{"formula": "chalcopyrite CuInSe2", "sg": "I-42d, #122", "xc": "revTPSS", "G_iso [GPa]": 20.3, "isotropic modulus of elasticity E [GPa]": 54.6, "Poisson's ratio (polycrystalline average)": 0.345, "elastic constant C11 [GPa]": 74.2, "elastic constant C12 [GPa]": 50.7, "elastic constant C13 [GPa]": 51.0, "lab value": "shear modulus 21.81 GPa (polycrystal, 295 K, from pulse-echo speeds of sound), Young's modulus 58.94 GPa (polycrystal, 295 K, from pulse-echo speeds of sound), Poisson's ratio 0.35 (polycrystal, 295 K, from pulse-echo speeds of sound)"}
{"formula": "NaCl-type YbS", "xc": "AM05", "G_iso [GPa]": 56.4, "isotropic modulus of elasticity E [GPa]": 133, "Poisson's ratio (polycrystalline average)": 0.177, "elastic constant C11 [GPa]": 188, "elastic constant C12 [GPa]": 8.9, "elastic constant C13 [GPa]": 8.9}
{"formula": "orthorhombic calcium copper oxide (Ca2CuO3)", "sg": "Immm, #71", "xc": "vdW-DF-cx", "G_iso [GPa]": 68.9, "isotropic modulus of elasticity E [GPa]": 174, "Poisson's ratio (polycrystalline average)": 0.261, "elastic constant C11 [GPa]": 186, "elastic constant C12 [GPa]": 35.9, "elastic constant C13 [GPa]": 48.4}
{"formula": "bixbyite In2O3", "sg": "Ia-3", "xc": "revTPSS", "G_iso [GPa]": 57.8, "isotropic modulus of elasticity E [GPa]": 154, "Poisson's ratio (polycrystalline average)": 0.336, "elastic constant C11 [GPa]": 232, "elastic constant C12 [GPa]": 119, "elastic constant C13 [GPa]": 119, "lab value": "In2O3 (phase not stated): Young's modulus 160.03 GPa (film, 298 K, crystallised by plasma bombardment at -800 V bias, on glass, 30 nm indentation depth, nanoindentation)"}